Simulation summary

a hydrogen-like model (on r²SCAN+rVV10's band mass) gives a Zr-for-Sb substitution in Sb2Se2S (R-3m, No. 166) (remark: a hydrogen-like estimate) a defect's deepest level, from the nearer band edge of 0.00 eV and a Zr's donor level below the conduction-band bottom of 0.00 eV.

SevenNet-l3i5 (machine-learned potential) gives B2 MnPd (Pm-3m) (-3% biaxial strain in the (111) plane) (remark: not the ground state) a volume of 15 Å³ per atom. Measurements on unstrained MnPd (Pm-3m) find a volume of 15.63 Å³/atom (diffraction).

r2SCAN meta-GGA predicts that Co substituting for Fe in V6FeIr (Pm-3) (1 in 4) has a substitution energy of -0.4 eV.

r2SCAN meta-GGA predicts that BiPd5Mg2 (Pbam, No. 55) has an interband ε2 (0.5 eV) of 95, an interband ε2 (0.75 eV) of 58, an interband ε2 (1 eV) of 39, an interband ε2 (1.25 eV) of 35, an interband ε2 (1.5 eV) of 33 and an interband ε2 (2 eV) of 20.

r²SCAN+U shifted to the HSE06 gap predicts that MoNa2F5 (C2/c, No. 15) has an onset of direct absorption at 1 per μm of 4.70 eV, a calculated onset above band gap of 0.72 eV, an onset of direct absorption at 10 per μm of 7.99 eV, a direct absorption at 589 nm of 0.00 per μm and an efficiency of an ideal solar cell 0.5 μm thick by direct absorption of 0.0 %.

r2SCAN meta-GGA predicts that Au2SrF8 (I422, No. 97) has a field gradient Vzz (Sr) of 1.13 ×10²¹ V/m², a field gradient's asymmetry (Sr) of 0.00, a quadrupole coupling size (Sr) of 8.36 MHz, a highest NQR line (Sr) of 1.39 MHz, a field gradient Vzz (F) of 21.9 ×10²¹ V/m² and a field gradient's asymmetry (F) of 0.05.

r2SCAN meta-GGA gives Na4SiCN4 (C2/m, No. 12) an electron effective mass of 0.56 electron masses.

RPBE predicts that the YPS(001) surface (Pnma, No. 62) has an adsorption energy of H by RPBE of 0.75 eV.

r2SCAN meta-GGA predicts that the (101) surface of YPt2B2C (I4/mmm) (ending in Y over Pt) has a work function of 2.6 eV.

r2SCAN meta-GGA predicts that Nb2B3 (Cmcm, No. 63) has a superconducting gap of 0.12 meV, a London penetration depth of 41 nm, a coherence length of 830 nm, a Sommerfeld coefficient with phonon enhancement of 4.5 mJ/(K² mol of formula units), a states of both spins at Fermi level of 0.27 per eV per atom and a plasma energy of 5.7 eV.

r2SCAN meta-GGA predicts that ordered CdS0.75Te0.25 (Cm, No. 8) (remark: without LO-TO splitting) has a highest zone-center phonon of 278 cm⁻¹.

r²SCAN+rVV10 predicts that a bilayer with PtSSe on top of WSTe has a binding energy of 16.3 meV/Å², a spacing of 3.74 Å and an interface dipole of 0.143 eV.

HSE12s gives AlOsO4 (P2_1/c, No. 14) (remark: doubtful) a volume of 10 Å³ per atom.

r2SCAN meta-GGA gives AlY2Si2 (Immm, No. 71) an interband ε2 (0.5 eV) of 24, an interband ε2 (0.75 eV) of 18, an interband ε2 (1 eV) of 17, an interband ε2 (1.25 eV) of 18, an interband ε2 (1.5 eV) of 22 and an interband ε2 (2 eV) of 20.

r2SCAN meta-GGA predicts that a Si-for-As substitution (site 1 of 3) in PtCaAs (I4_1md, No. 109) (16.7% Si) has a density of states within about 0.4 eV of the Fermi level of 0.395 states/eV per atom.

MACE-MPA-0 (machine-learned potential) gives AuMgBa2 (Amm2, No. 38) a volume of 38 Å³ per atom.